Calculated properties

BaPbAl4O8 (space group Imm2, orthorhombic); a calculation of effective masses (r²SCAN on HSE06's structure, without spin-orbit coupling); average hole effective mass: 5.46 m0; electron effective mass for density of states calculations: 1.79 m0; electron effective mass in the lightest direction: 0.82 m0; effective electron mass m_n* in the direction of largest mass: 1.48 m0; vertical energy gap from the conduction band edge to the next band up: 0.95 eV; density of states effective mass of holes m_dh: 8.84 m0
TlCl2 (space group P42/mnm); r2SCAN; calculated bandgap: 0.00 eV
bismuth vanadate (space group P4/nbm, tetragonal); PBE; ΔH_f: -1.90 eV atom⁻¹
Mg2ZnO3 (space group P-3m1, trigonal); a calculation of effective masses (r²SCAN on HSE06's structure, without spin-orbit coupling); average hole effective mass: 2.73 m0; electron effective mass for density of states calculations: 0.34 m0; electron effective mass in the lightest direction: 0.34 m0; effective electron mass m_n* in the direction of largest mass: 0.35 m0; vertical energy gap from the conduction band edge to the next band up: 3.47 eV; density of states effective mass of holes m_dh: 4.50 m0
Fe2Ga2SiN5 (space group C2, monoclinic); r2SCAN; average volume per atom: 10.9 Å^3/atom
YAlN2 (space group P3m1), +1% biaxial strain in the (0001) plane; HSE06@PBE; calculated bandgap: 2.91 eV
In2AlAsSe3 (space group Cm); HSE06+D3; average volume per atom: 26.2 Å^3/atom
CsLiPb2 (space group Fd-3m); r2SCAN; ΔH_f: -0.35 eV atom⁻¹
rock-salt sodium iodide; HSE06; calculated bandgap: 4.65 eV; vs observed: band gap = 5.9 eV (at an uncertain temperature)
ZnB2O4 (space group I-4); PBE; average volume per atom: 8.5 Å^3/atom
CaMgAs (space group P4/nmm, tetragonal); r2SCAN; ΔH_f: -0.82 eV atom⁻¹
Ra3Ga3NbSi2O14 (space group P321, trigonal); r2SCAN; magnetization M: 0.00 μ_B/atom